NbP2S6 (P1) by HSE → calculated band gap 1.31 eV
Cs2DyCl5 (Pnma) by HSE (remark: 4f levels left out) → calculated band gap 6.15 eV
Ca2ScAuS6 (Fm-3m), on the lattice of Ba2ScAuS6 by GGA-PBEsol → calculated band gap 0.00 eV
NbVO5 (010) (P21/m), film 3.7 angstroms in thickness by N12 → calculated band gap 2.25 eV
PdAlGe2Ir2Te3 (P21/c) by HSE → calculated band gap 0.85 eV
Cs2AuBrF8 (Immm) by r²SCAN → calculated band gap 2.74 eV
ScCd2 (P6/mmm) by LDA+SOC → calculated band gap 0.00 eV
gadolinium oxyselenide (P63/mmc) by r²SCAN → calculated band gap 2.34 eV [experiment: Gd2O2Se (P-3m1): band gap = 3.6 eV (powder)]
Na3SmDy2S6 (C2/m) by r²SCAN (remark: 4f levels left out) → calculated band gap 2.63 eV
CmB3O6 (C2/c) by HSE → calculated band gap 6.88 eV
CdZn3Te4 (R3m), +3% [11-20] uniaxial strain by GW (G0W0 from r2SCAN) → calculated band gap 2.03 eV
C14H10N2O9Zn (C2/c) by HSE → calculated band gap 4.37 eV
Ca2Ga2O5 (Ima2), biaxial ε∥ = -1%, (001) plane by evGW0@r2SCAN → calculated band gap 4.71 eV
KYCdBr6 (P-31c) by HSE → calculated band gap 4.71 eV
Hg2PuF8 (C2) by r²SCAN → calculated band gap 1.68 eV
CaBi (P63/mmc) by HSE → calculated band gap 0.00 eV
RaAm(CO3)2F (R-3m) by HSE → calculated band gap 3.22 eV
PrCoIrO6 (P312) by HSE (remark: 4f levels left out) → calculated band gap 1.77 eV
NH4(HF)7F (P21/c) by HSE → calculated band gap 9.98 eV
Ni6Zn2C (Fm-3m) by MS-PBEl → calculated band gap 0.00 eV
AgZnInTe3 (C222) by HSE → calculated band gap 0.98 eV
TiAs (P63/mmc), +3% uniaxial strain along [11-20] by DFT-LDA → calculated band gap 0.00 eV
CsAuGa2 (Cmcm) by HSE → calculated band gap 0.00 eV
C14H14N4O4 (P-1), at 0.5 GPa by GW (G0W0 from PBE) → calculated band gap 4.16 eV
Mg2Sc2Au4B (I4/mmm), on the lattice of Mg2Sc2Ir4B by HSE → calculated band gap 0.00 eV
BaTe3O7 (P21/c) by HSE → calculated band gap 4.42 eV
PtS (P42/mmc) by HSE → calculated band gap 1.64 eV [experiment: optical gap = 0.8 eV (298 K)]
Mg3B6C8 (P21/c) by r²SCAN → calculated band gap 0.90 eV
AcRhAsN (P4/nmm) by HSE → calculated band gap 0.00 eV
CuNiAuO4 (Imma) by HSE → calculated band gap 0.00 eV
Fe2Pd6Cu (100) (Fmmm), film 7.8 angstroms in thickness by HSE → calculated band gap 0.00 eV
Mo4Ir5Zn (P4/mmm) by r²SCAN → calculated band gap 0.00 eV